Calculated properties

compound, symmetry, case, method, bulk modulus B_0 [GPa], measured
rhombohedral ScAlN2, #166, -, PET-OMAD-S (machine-learned potential), 226, -
rhombohedral NbWC, #160, -, r2SCAN, 273, -
tetragonal Y3Ni2BC4, #107, non-spin-polarized, r2SCAN, 154, -
stannite Cu2ZnSnS4, -, -, r2SCAN, 77, "Cu2ZnSnS4 (ordered kesterite, I-4): bulk modulus = 74 GPa (300 K, high-pressure powder XRD)"
ScAlAs2, P3m1, -, LDA, 66, -
rhombohedral HfWMoC2, #160, -, PET-MAD-S 1.6 (machine-learned potential), 245, -
orthorhombic Rh2Au6Ga3, #71, non-spin-polarized, r2SCAN, 156, -
monoclinic Tl2TeCl6, #14, -, r²SCAN+rVV10, 19, -
tetragonal HgZn2S3, #119, -, Stillinger-Weber (force field), 77, -
orthorhombic EuMgGa, #62, -, r2SCAN, 40, -
fcc ScH2, -, -, PBE, 96, bulk modulus = 114 GPa
Cs2HgSnTe4, I-42m, -, r²SCAN+rVV10, 19, -
orthorhombic V3ReB4, #25, -, PBE, 297, -
ZrTiN2, P4/mmm, -, PET-OMAD-S (machine-learned potential), 256, -
AlAs, -, -, PBEsol, 72, bulk modulus = 77 GPa (zincblende)
monoclinic TaAs2, #12, -, PBEsol, 147, -
TiMn2Si6, C222, -, r2SCAN, 127, -
trigonal Ti3RuOs2, #164, -, LDA, 271, -
tetragonal YGaN2, #115, -, PBEsol, 138, -
RuIr, P4/mmm, -, PBEsol, 372, -
cubic WV2Ru, #225, -, PBEsol, 274, -
tetragonal Ba2AuInO4, #123, -, r2SCAN, 94, -
hexagonal MoO3, #191, -, PBEsol, 171, -
tetragonal La2Bi, #139, -, PBEsol, 53, -
L12 Sc3In, -, -, PET-OMAD-S (machine-learned potential), 59, -
hexagonal Y3Pt2HgIn3, #189, -, r2SCAN, 95, -
half-Heusler MgAgSb, -, at 1.5 gigapascals, PBEsol, 74, -
lambda-Ta2O5, -, -, r2SCAN, 202, -
Pt5P2, C2/c, -, PBE, 161, -
tetragonal CdZnS2, #122, -, r²SCAN+rVV10, 72, -
ErPdSn, P-62m, -, PBE, 97, -
gurimite (Ba3V2O8), -, -, r2SCAN, 79, -